Calculated properties

We ran r²SCAN+rVV10 on PuTeCl in P2₁/m and found that its largest sphere-integrated spin magnetic moment is 4.82 μ_B.
When Li on Sr's site in Ruddlesden-Popper Sr2HfO4 in I4/mmm is calculated with r²SCAN with HSE06 band edges (remark: The perfect crystal gains by a distortion that a defect or a carrier set off in another calculation, so it is probably unstable at 0 K, and these numbers are for the undistorted form), the acceptor level (0/-1) above Ev is 1.15 eV and the acceptor level (0/-1) below Ec is 4.12 eV.
We ran r²SCAN on Zr4CuAl in I422 and found that its bulk modulus B0 is 109 GPa.
When a K atom occupying a Sr lattice site in ZnRuSr₂O₆ in C2/m (1 in 8) is calculated with GGA-PBEsol (remark: doubtful: two programs disagree under PBEsol), the energy of substitution is 3.77 eV.
We ran r²SCAN+D3(BJ) on a 2D sheet of PtTaSe₅ in Cmcm (1 layer) and found that its WF is 5.60 eV.
We ran r²SCAN on a (201)-oriented Dy₄PbTe₃ surface in Cmmm (remark: on (201), N next to Dy, H to Dy and Pb) and found that its NH₃ dissociation barrier relative to the adsorbed molecule at the r2SCAN level is 1.30 eV, its DFT-r2SCAN reaction barrier for NH₃ dissociation starting from the free molecule and clean surface is 0.21 eV and its NH₃ dissociation TS energy (r2SCAN) is 0.207 eV.
When zinc in C2/m is calculated with r²SCAN, the bulk modulus B0 is 79 GPa. Experimentally, Zn (P63/mmc) has a bulk modulus of 68.3 GPa (single crystal, 295 K).
When a 2D sheet of SnZrSe₄ in Cmc2₁ (2 layers) is calculated with LDA, the directionally averaged hole effective mass (harmonic mean) is 0.460 m_e.
We ran r²SCAN on AgCs₂Ge₃Sb in P2₁3 and found that its calculated lowest direct bandgap is 1.44 eV and its calculated electronic band gap Eg with SOC included is 1.39 eV.
We ran r²SCAN on Sn₆Rh₄Ba in I4̄2m and found that its density of states at the Fermi level is 0.29 per eV per atom.
When IrRu₅V₂ in Cm is calculated with r²SCAN, the wavelength at the reflectance minimum is 670 nm and the dip reflectivity R_dip is 65 %.
When ZnCdMgSe₃ in P6₃mc (at 1.5 GPa) is calculated with GW (G0W0@HSE06), the calculated bandgap is 2.69 eV.